Task: estimate the DFT (PBEsol) result for B2 TiRu in Pm-3m (at 6 GPa).
Answer: mean linear thermal expansion coefficient at 300 K 5.616 10⁻⁶/K, mean Grüneisen parameter at 300 K 1.602, heat capacity at constant pressure at 300 K 45.72 J/(mol K) and entropy at 298.15 K 50.54 J/(mol K)

Task: estimate the PBEsol, harmonic result for half-Heusler SnNiZr (element: Sn).
Answer: ratio of the lowest phonon gap's upper edge to its lower (1 if there is no gap) by PBEsol 1, zero-point energy by PBEsol 32.9 meV per atom, vibrational entropy at 298 K by PBEsol 93.3 J/(mol K), harmonic heat capacity at 298 K by PBEsol 70.2 J/(mol K), mean frequency of Sn's vibrations by PBEsol 149 cm⁻¹ and root-mean-square displacement of Sn along one axis at 298 K by PBEsol 0.065 Å

Q: What does a learned potential, quasi-harmonic to first order, at constant pressure, on a structure that the potential relaxed and DFT didn't give for Cu2CaS2 in P-3m1, #164?
A: The heat capacity at constant pressure at 300 K by a learned potential is 120.0 J/(mol K).

Task: estimate the PBEsol, quasi-harmonic to first order, at constant pressure, with the electrons' part, if any result for thiospinel CuIr2S4 in Fd-3m.
Answer: heat capacity at constant pressure at 300 K by PBEsol 158.2 J/(mol K)

Q: What does DFT (PBEsol) give for rock-salt CaO in Fm-3m, #225?
A: The mean linear thermal expansion coefficient at 300 K is 11.90 10⁻⁶/K, the mean Grüneisen parameter at 300 K is 1.602, the heat capacity at constant pressure at 300 K is 42.90 J/(mol K) and the entropy at 298.15 K is 40.18 J/(mol K).
Experimentally, CaO (Fm-3m) has a linear thermal expansion coefficient of 13.6 10⁻⁶/K (293 to 1473 K), a Grüneisen parameter of 1.19 (lime, 298 K), a heat capacity of 42 J/(mol K) (298.15 K, evaluated compilation) and a standard entropy of 39.75 J/(mol K).

Q: What does PET-OMAD-S (machine-learned potential) give for ScHf3N4 in Pm-3m, #221?
A: The mean linear thermal expansion coefficient at 300 K is 5.903 10⁻⁶/K, the mean Grüneisen parameter at 300 K is 1.514, the heat capacity at constant pressure at 300 K is 155.04 J/(mol K) and the entropy at 298.15 K is 157.04 J/(mol K).

Q: What does DFT (PBEsol) give for ordered Rb0.5K0.5Br in P4/mmm, #123?
A: The mean linear thermal expansion coefficient at 300 K is 40.51 10⁻⁶/K, the mean Grüneisen parameter at 300 K is 1.648, the heat capacity at constant pressure at 300 K is 52.22 J/(mol K) and the entropy at 298.15 K is 103.14 J/(mol K).

Task: estimate the PET-OMAD-S (machine-learned potential) result for Mo3Cu in Pm-3m.
Answer: lowest optical phonon at the zone centre (negative if imaginary) 181.4 cm⁻¹, mean linear thermal expansion coefficient at 300 K 8.546 10⁻⁶/K, mean Grüneisen parameter at 300 K 2.180, heat capacity at constant pressure at 300 K 95.24 J/(mol K) and entropy at 298.15 K 125.56 J/(mol K)